[r2SCAN0] LiNbRhTl [F-43m]: cell volume per atom = 15.7 Å³/atom
[r2SCAN+rVV10] SrAuIn [Pnma]: cell volume per atom = 25.8 Å³/atom
[r2SCAN+U] cobalt ultraphosphate [P-1, triclinic]: cell volume per atom = 12.5 Å³/atom; vs experimental value: CoP4O11 (P21/c): volume 12.88 Å³/atom (diffraction)
[DFT (r2SCAN)] Ga₃BN₃P [Cm, monoclinic], at 9 gigapascals: cell volume per atom = 11.3 Å³/atom
[r2SCAN+rVV10] RbPdSe [C2/m, monoclinic]: cell volume per atom = 28.5 Å³/atom
[DFT (r2SCAN)] Hf₆C₅ [C2/m, monoclinic]: cell volume per atom = 13.7 Å³/atom
[r2SCAN+rVV10] Cs₂GeSe₃ [C2/m, monoclinic]: cell volume per atom = 37.0 Å³/atom
[DFT (r2SCAN)] Tb₂DyYN₄ [P2/m, monoclinic]: cell volume per atom = 14.8 Å³/atom
[DFT (r2SCAN)] Fe4NiPt3 [C2/m]: cell volume per atom = 13.3 Å³/atom
[r2SCAN+rVV10] La₂InSe [Cmcm, orthorhombic]: cell volume per atom = 30.5 Å³/atom
[DFT (r2SCAN)] InAlAsSb [P222₁, orthorhombic]: cell volume per atom = 28.7 Å³/atom
[DFT (r2SCAN)] lithium metagallate [I-42d, tetragonal]: cell volume per atom = 10.8 Å³/atom; vs experimental value: LiGaO2 (Pna21): volume 10.75 Å³/atom (diffraction)
[r2SCAN+rVV10] CsPbPSe₄ [P2₁/m, monoclinic]: cell volume per atom = 31.1 Å³/atom
[DFT (r2SCAN)] GaAl₂As₃ [C222₁, orthorhombic]: cell volume per atom = 22.8 Å³/atom
[r2SCAN+rVV10] SnS3 [P1]: cell volume per atom = 24.2 Å³/atom
[MEAM (force field)] Mn3FeCo4 [Pmmm]: cell volume per atom = 11.4 Å³/atom
[PET-OMat-S (machine-learned potential)] Ga2Al2AsSb3 [R3m]: cell volume per atom = 28.6 Å³/atom
[r2SCAN+rVV10] KFeSe2 [C2/c]: cell volume per atom = 27.0 Å³/atom
[DFT-PBEsol] LaAgOSe [P4/nmm, tetragonal], ε_[001] = +2%, uniaxial: cell volume per atom = 19.3 Å³/atom
[DFT (r2SCAN)] ZrTaCr₄ [F-43m, cubic]: cell volume per atom = 14.3 Å³/atom
[r2SCAN+rVV10] Sr₂GeTe₄ [P2₁/m, monoclinic]: cell volume per atom = 34.8 Å³/atom
[DFT (r2SCAN)] CrCo₂Ir [P4/mmm, tetragonal]: cell volume per atom = 12.3 Å³/atom
[DFT (r2SCAN)] KSr₄(BO₃)₃ [Ama2, orthorhombic]: cell volume per atom = 13.4 Å³/atom; vs experimental value: volume 13.40 Å³/atom (295 K, diffraction)
[DFT (r2SCAN)] K₃SmAs₂S₈ [C2/c, monoclinic]: cell volume per atom = 28.1 Å³/atom; vs experimental value: volume 27.49 Å³/atom (220 K, diffraction)